Computed values

When I1 Na1 Po1 (space group P4/nmm) is calculated with DFT (PBE), the heat of formation is -0.7 eV per atom. We ran DFT (PBEsol) on ordered Ta1.5Nb0.5C (space group P3m1) and found that its heat of formation is -0.6 eV per atom. When Bi1 Li2 (space group Cmcm) is calculated with r2SCAN+rVV10, the heat of formation is -0.5 eV per atom. When La3 N6 Nb2 (space group I4/mmm) is calculated with r2SCAN meta-GGA, the heat of formation is -1.6 eV per atom. We ran PET-OMAD-S (machine-learned potential) on Ti4CN (space group I-4m2) and found that its heat of formation is -1.1 eV per atom. We ran HSE06 hybrid DFT on zinc-blende indium(III) phosphide and found that its heat of formation is -0.3 eV per atom. In the lab, InP (F-43m) shows a formation enthalpy of -75 kJ/mol (298 K, thermochemical tables). When ordered BaTe0.25S0.75 (space group Pm-3m) is calculated with PET-OMAD-S (machine-learned potential), the heat of formation is -2.0 eV per atom. We ran r2SCAN+rVV10 on lead monoxide (PbO) (space group Pmn2_1) and found that its heat of formation is -1.2 eV per atom. As measured, PbO (litharge, P4/nmm) has a formation enthalpy of -217.3 kJ/mol (298 K). When barium metatantalate (BaTa2O6) (space group P-31m) is calculated with DFT (PBE), the heat of formation is -3.0 eV per atom. When LaNi2P2 (space group I4/mmm) is calculated with DFT-LDA, the heat of formation is -1.1 eV per atom. We ran r2SCAN meta-GGA on Ti4AlCO2 (space group P63/mmc) and found that its heat of formation is -1.8 eV per atom. When ZrO2 (space group Pca21) is calculated with r2SCAN meta-GGA, the heat of formation is -3.7 eV per atom. Experiment gives ZrO2 (monoclinic, P21/c) a formation enthalpy of -1101 kJ/mol. We ran DFT-LDA on Be1 Cd2 Se3 (space group I-4m2) and found that its heat of formation is -0.6 eV per atom. We ran HSEsol on CuSbS2 (space group Pnma) and found that its heat of formation is -0.3 eV per atom. In experiments on CuSbS2 (Pnma), the formation enthalpy is -127 kJ/mol (at 298 K, by electromotive force measurements). When 1T-platinum ditelluride is calculated with vdW-DF-cx, the heat of formation is -0.4 eV per atom. In experiments on it, the formation enthalpy is -81 kJ/mol (powder, 298.15 K, calorimetry). We ran r2SCAN+rVV10 on KCuH2 (space group I4/mcm) and found that its heat of formation is -0.1 eV per atom. We ran r2SCAN+rVV10 on K1 N2 Na2 Ni2 (space group Immm) and found that its heat of formation is -0.2 eV per atom. When barium sulphite (BaSO3) (space group P2_1/m) is calculated with DFT (PBE), the heat of formation is -2.2 eV per atom. Experimentally, it has a formation enthalpy of -282.5 kcal/mol (298 K). When zinc germanium dinitride (ZnGeN2) (space group R3m) is calculated with SevenNet-l3i5 (machine-learned potential), the heat of formation is -0.1 eV per atom. We ran r2SCAN meta-GGA on TiMoAs2 (space group P21/m) and found that its heat of formation is -0.6 eV per atom. When As1 K1 Sn1 (space group P6_3mc) is calculated with rSCAN (remark: doubtful: it includes the strain energy of another functional's geometry), the heat of formation is -0.5 eV per atom. When ordered Nb0.5Ta0.5Ru (space group Fm-3m) is calculated with DFT (PBEsol), the heat of formation is -0.2 eV per atom. When Ag1 Al1 Ti2 (space group P3m1) is calculated with DFT (PBEsol), the heat of formation is -0.1 eV per atom. We ran r2SCAN meta-GGA on Al3 Li3 Ni2 O8 (space group R-3m) and found that its heat of formation is -2.5 eV per atom.